crystal	space group	case	experiment	theory	result
Al2NP	P3m1	-	-	DFT-LDA	lowest optical phonon at the zone centre (negative if imaginary) 147.2 cm⁻¹
MoNbSi	P3m1, trigonal	-	-	DFT (PBEsol)	lowest optical phonon at the zone centre (negative if imaginary) 111.5 cm⁻¹
AlGa2P2As	I-4m2, tetragonal	-	-	DFT (PBEsol)	lowest optical phonon at the zone centre (negative if imaginary) 80.73 cm⁻¹; mean electronic relative permittivity 10.60; mean lattice thermal conductivity at 300 K 27.44 W/(m K); lattice thermal conductivity across the c axis at 300 K 31.09 W/(m K); mean lattice thermal conductivity at 300 K with a single isotope of each element 27.89 W/(m K); long-wavelength refractive index (mean over directions) 3.255
Heusler TiNi2Sn	-	-	-	DFT (PBEsol)	lowest optical phonon at the zone centre (negative if imaginary) 116.3 cm⁻¹
sodium hexafluoroantimonate(V)	Fm-3m, cubic	P = 3 GPa	-	DFT (PBEsol)	lowest optical phonon at the zone centre (negative if imaginary) -68.44 cm⁻¹
AlB2-type tantalum diboride	P6/mmm, hexagonal	-	-	DFT (PBE)	lowest optical phonon at the zone centre (negative if imaginary) 395.0 cm⁻¹
MoSTe	-	2D sheet	-	Stillinger-Weber (force field)	lowest optical phonon at the zone centre (negative if imaginary) 157.4 cm⁻¹
antifluorite sodium selenide	-	+0.5% (111) biaxial strain	-	DFT (PBEsol)	lowest optical phonon at the zone centre (negative if imaginary) 155.5 cm⁻¹; mean lattice thermal conductivity at 300 K 4.045 W/(m K); lattice thermal conductivity across the c axis at 300 K 4.000 W/(m K); lattice thermal conductivity along the c axis at 300 K 4.133 W/(m K); mean lattice thermal conductivity at 300 K with a single isotope of each element 4.087 W/(m K)
BaPd2Sb2	P4/mmm, tetragonal	-1% (001) biaxial strain	-	DFT (PBEsol)	lowest optical phonon at the zone centre (negative if imaginary) 52.17 cm⁻¹
hexagonal magnesium diboride	-	-2.4% (11-20) biaxial strain	unstrained MgB2 (P6/mmm): electron–phonon coupling constant = 0.89 (polycrystal, 87.7% dense, by McMillan's formula, McMillan formula with Tc = 39 K)	r2SCAN meta-GGA	lowest optical phonon at the zone centre (negative if imaginary) 363.8 cm⁻¹; electron-phonon coupling constant λ 0.626; electrons' mean free path at 300 K 21.51 nm
sphalerite zinc(II) selenide	-	-2% (111) biaxial strain	-	DFT (PBE)	lowest optical phonon at the zone centre (negative if imaginary) 201.2 cm⁻¹
ZrO2	Fm-3m	on the lattice of CeO2	-	DFT-LDA	lowest optical phonon at the zone centre (negative if imaginary) -122.0 cm⁻¹
HgZn2Te3	I-4m2, tetragonal	-	-	DFT (PBEsol)	lowest optical phonon at the zone centre (negative if imaginary) 26.09 cm⁻¹; mean lattice thermal conductivity at 300 K 2.347 W/(m K); lattice thermal conductivity across the c axis at 300 K 2.790 W/(m K); mean lattice thermal conductivity at 300 K with a single isotope of each element 2.378 W/(m K)
InAuCuSn	P3m1	-	-	DFT (PBEsol)	lowest optical phonon at the zone centre (negative if imaginary) 91.91 cm⁻¹; resistivity from phonons at 300 K (in the basal plane) 6.777 μΩ cm; resistivity from phonons at 300 K (along c) 10.89 μΩ cm; electron-phonon coupling constant λ 0.362; electrons' mean free path at 300 K 14.16 nm
Al3N2P	Imm2, orthorhombic	-	-	PET-OMAD-S (machine-learned potential)	lowest optical phonon at the zone centre (negative if imaginary) 203.0 cm⁻¹
TiSiC2	P-4m2, tetragonal	-	-	PET-MAD-S 1.6 (machine-learned potential)	lowest optical phonon at the zone centre (negative if imaginary) 294.2 cm⁻¹; mean lattice thermal conductivity at 300 K 132.9 W/(m K); lattice thermal conductivity across the c axis at 300 K 148.6 W/(m K); lattice thermal conductivity along the c axis at 300 K 101.5 W/(m K); mean lattice thermal conductivity at 300 K with a single isotope of each element 151.7 W/(m K)